Mg₃Sb₂ [#12] by HSE06@PBE -> calculated VBM–CBM gap 0.54 eV; vs expt.: Mg3Sb2 (α, P-3m1): band gap 0.82 eV (298 K)
CsIn₄Bi₃ [#123] by r2SCAN+rVV10 -> E_f -0.13 eV/atom
ZrO2 [Pnma] by r2SCAN -> high-frequency dielectric constant 4.69, wavenumber of the lowest optical phonon at the Γ point 101 cm^-1, highest zone-centre vibrational frequency including the LO shift 721 cm^-1, average frequency ω_avg of the polar lattice vibrations 336 cm^-1; vs expt.: ZrO2 (phase not stated): electronic permittivity 4.8 (from refractive index squared)
Y₃MgRu₂ [#123] by r2SCAN+rVV10, from the Fermi surface -> average plasma frequency 4.41 eV
ZrSnO₄ [#13] by HSE06 -> calculated VBM–CBM gap 5.29 eV
tetragonal TlInTe2 [I4/mcm] by HSE06 -> calculated VBM–CBM gap 1.17 eV; vs expt.: band gap 0.86 eV (indirect)
Sr₂SiSe₄ [#4], Na on the Sr site by r2SCAN+rVV10, against HSE06's band edges -> dopant acceptor level above the VBM 0.62 eV, energy separation between the deepest defect level and the nearest band edge 0.62 eV
BaSi₂B₂O₈ [#150] by r2SCAN -> E_f -2.99 eV/atom
Nb2Co2GaSb [I-42d] by r2SCAN+rVV10 -> incompressibility 182 GPa
γ-CuTi-type ZrAg by RPBE -> electronic density of states near the Fermi level (within about 0.2 eV) 0.592 states/eV per atom, average vF 4.721 10⁵ m/s
alpha-MoB₂ by PBEsol -> volume per atom 8.6 Å³/atom; vs expt.: volume 8.27 Å³/atom (diffraction)
RhNbO₄ [#65] by r2SCAN -> E_f -2.04 eV/atom
Si [Pm] by PBE -> volume per atom 20.1 Å³/atom; vs expt.: Si (Fd-3m): volume 20.02 Å³/atom (diffraction)
zinc-blende ZnSe, +2.4% biaxial strain in the (001) plane, other dimensions held by PBEsol (remark: without LO-TO splitting) -> highest optical phonon frequency at Γ 192 cm^-1; vs expt.: unstrained ZnSe (zinc blende, F-43m): highest zone-centre phonon 205 cm⁻¹ (powder, 300 K, Raman scattering)
PtTh₂Cl₂ [#164] by r2SCAN+rVV10 -> calculated VBM–CBM gap 0.00 eV
AgBi(IO₃)₄ [#9] by rev-vdW-DF2 -> E_f -0.54 eV/atom
CsCoFeO₄ [#82] by r2SCAN+rVV10 -> largest atom-resolved magnetic moment 3.19 μ_B, saturation magnetization 0.00 T, E(lowest non-FM order) − E(FM) -691 meV per magnetic atom
PdZrTe₄ [#10] by r2SCAN+rVV10 -> net magnetization 0.00 Bohr magnetons per atom
Na₂CuSbCl₆ [#146] by r2SCAN+rVV10 -> E_f -1.39 eV/atom
CaPbLu2O5 [P21/m] by r2SCAN -> net magnetization 0.00 Bohr magnetons per atom
ScFe₆Sn₆ [#191] by PBE -> crystal density 8.17 g/cm3, E_hull (compound itself excluded from the hull) 9 meV per atom, cohesive energy 4.15 eV/atom, electronic DOS g(EF) 0.54 per eV per atom
Mg₃ZnO₄ [#139], +3.6% biaxial strain in the (001) plane by PBEsol -> shear sound speed (polycrystalline) 4.676 km/s, θD from the mean sound velocity 717.5 K
TiFe₃ [#225] by r2SCAN -> crystal density 7.19 g/cm3, E_hull (compound itself excluded from the hull) 47 meV per atom, cohesive energy 4.79 eV/atom, electronic DOS g(EF) 0.66 per eV per atom
CaBGeH [P3m1] by PBEsol -> volume per atom 13.0 Å³/atom